First-principles data

europium hydride chloride (EuHCl) (space group P4/nmm); r2SCAN; density ρ: 5.61 g/cm3; signed distance to the hull of all other phases (positive above): -43 meV per atom; cohesive energy of the solid: 3.71 eV atom⁻¹
Na4UO5 (space group I4/m), temperature: 300; Boltzmann equation in PET-OMat, on a structure that the potential relaxed and DFT didn't; MLIP-BTE ⟨κ_lat⟩ at room temperature: 4.61 W m⁻¹ K⁻¹; κL along the highest-κL direction (BTE, MLIP, 300 K): 6.21 W m⁻¹ K⁻¹; lowest directional lattice thermal conductivity at room temperature from the Boltzmann transport equation with a machine-learning interatomic potential: 3.81 W m⁻¹ K⁻¹; ratio of maximum to minimum directional lattice thermal conductivity at room temperature from the Boltzmann transport equation with a machine learning interatomic potential: 1.63; direction-averaged LTC in the isotopically pure limit at room temperature (MLP-based phonon BTE): 4.61 W m⁻¹ K⁻¹; avg. phonon linewidth/frequency (300 K, BTE, ML potential): 3.9 %
AlB2N3 (space group I-4m2); PBEsol; lowest optical phonon frequency at Γ (imaginary shown as negative): 330.2 cm^-1; lattice thermal conductivity at room temperature, averaged over x, y and z: 190.0 W m⁻¹ K⁻¹; κL perpendicular to c at room temperature: 219.8 W m⁻¹ K⁻¹; κl,avg (300 K, no isotope scattering): 202.8 W m⁻¹ K⁻¹
AlYN2 (space group P3m1); PBEsol; lowest optical phonon frequency at Γ (imaginary shown as negative): 169.9 cm^-1; mean electronic dielectric constant ε∞: 6.256; directionally averaged linear coefficient of thermal expansion (CTE) at room temperature: 4.818 10⁻⁶/K; linear thermal expansion coefficient perpendicular to the c axis at room temperature: 7.667 10⁻⁶/K; linear expansion coefficient α∥c at room temperature: -0.882 10⁻⁶/K; Grüneisen parameter at room temperature: 0.913
GaIrMn (space group I-4m2); r2SCAN; bulk modulus B: 137 GPa
LaNaTe2(10-10) surface (space group R-3m), 5.3 Å film; HSE06@PBE; calculated band-gap energy: 1.70 eV
Ga2Al2PAs2Sb (space group Cm); HSEsol; calculated band-gap energy: 1.27 eV
GaAl5P6 (space group Cm); HSE06@PBE; calculated band-gap energy: 2.29 eV
indium(III) iodide (InI3) (space group Pmmn); r²SCAN+rVV10; formation energy per atom: -0.56 eV atom⁻¹ [expt.: InI3 (P21/c): formation enthalpy = -57 kcal/mol (298 K)]
Pt2ThGe2 (space group P4/nmm); r²SCAN+rVV10; average volume per atom: 18.9 Å^3/atom
CdTe–ZnTe alloy (50% ZnTe) doped with P to 10^17.3 cm⁻³ and grown at 600 °C at anion share 0.1; r²SCAN; log₁₀ of the valence-band hole concentration in cm⁻³: 17.24; EA − EV: 0.0472 eV; chemical potential excess over saturation: -0.813 eV
Ta3Rb4SbO12 (space group R3m); r2SCAN; total (electronic + ionic) dielectric constant: 68.7
GaPtFe6 (space group Fm-3m); r2SCAN; density ρ: 9.80 g/cm3; signed distance to the hull of all other phases (positive above): 70 meV per atom; cohesive energy of the solid: 4.68 eV atom⁻¹; DOS at EF: 0.70 per eV per atom
AgPN2 (space group I-42d); PBEsol (remark: without LO-TO splitting); highest Γ-point phonon frequency: 1064 cm^-1
SrLa (space group P4/mmm); LDA (remark: doubtful: the cell and its end members may not have kept one structure); mixing energy relative to Sr and La in the Fm-3m structure: 190.2 meV per atom
ZrTiO4 (space group Pc); PBEsol; calculated band-gap energy: 2.88 eV [expt.: ZrTiO4 (alloy, Pbcn): band gap = 3.65 eV (diffuse reflectance at room temperature)]
Ti8ScCl18 (space group P1); r²SCAN+U+rVV10; density ρ: 2.87 g/cm3; signed distance to the hull of all other phases (positive above): 18 meV per atom
HS–Si–Si(NH)–CH3 surface dimer under +2% strain; PBE; E_strain + E_steric: 1.01 eV per dimer; electron removal energy: 4.25 eV
Ti2CaSrO6 (space group R3); HSE06; calculated Eg (direct): 4.16 eV
lithium indium diselenide (LiInSe2) (space group R-3m); r2SCAN; density ρ: 5.35 g/cm3; signed distance to the hull of all other phases (positive above): 65 meV per atom; cohesive energy of the solid: 3.24 eV atom⁻¹ [expt.: LiInSe2 (orthorhombic, Pna21): density = 4.47 g/cm³]
ThO(CO3) (space group Amm2); HSE06; average volume per atom: 11.7 Å^3/atom
NaCs3Cl4 (space group Pm-3m); PBEsol; Debye temperature derived from elastic moduli: 151.8 K
fcc strontium; PBEsol; Hill-averaged shear modulus GH: 6.55 GPa; polycrystalline Young's modulus (Hill): 16.74 GPa; C11: 15.85 GPa; C12: 10.91 GPa; C44: 12.29 GPa; Poisson's ratio (Voigt–Reuss–Hill average): 0.278 [expt.: shear modulus = 6.08 GPa (fcc, 298 K, annealed), Young's modulus = 16 GPa (fcc), C11 = 17 GPa (from measured phonon spectra), C12 = 9.9 GPa (single crystal, 298 K), C44 = 9.9 GPa (from measured phonon spectra), Poisson's ratio = 0.28 (fcc, polycrystal, derived from measured elastic moduli)]
Ca11Si4O18S (space group I4/mmm); r2SCAN; density ρ: 3.02 g/cm3; signed distance to the hull of all other phases (positive above): 21 meV per atom; cohesive energy of the solid: 6.06 eV atom⁻¹ [expt.: Ca11Si4O18S (jasmundite, I-4m2): density = 3.01 g/cm³ (X-ray density)]
ZnNaCsCl4 (space group I-4); r²SCANh; calculated Eg (direct): 6.14 eV; density ρ: 2.60 g/cm3; signed distance to the hull of all other phases (positive above): 45 meV per atom
PdRhAs (space group Pnma); r2SCAN; calculated band-gap energy: 0.00 eV
Li2CoSi3 (space group P-6m2); r2SCAN; density ρ: 3.20 g/cm3; signed distance to the hull of all other phases (positive above): 165 meV per atom; cohesive energy of the solid: 3.82 eV atom⁻¹; DOS at EF: 0.20 per eV per atom
CrCoSm2O6 (space group P21/m); r2SCAN (remark: 4f moments left out); largest local moment: 2.31 μ_B; μ_0M_s: 0.00 T; energy advantage of parallel spin alignment over the best alternative arrangement: -21 meV per magnetic atom
zinc blende aluminum phosphide, +1% uniaxial strain along [111]; PBEsol; average volume per atom: 20.6 Å^3/atom
TiHfSiGe (space group Pm); LDA; formation energy per atom: -0.79 eV atom⁻¹
TaKSe3 (space group Pm-3m); PBE; average volume per atom: 26.9 Å^3/atom
CaBaNa2As2 (space group P4/nmm); HSE06; calculated band-gap energy: 0.95 eV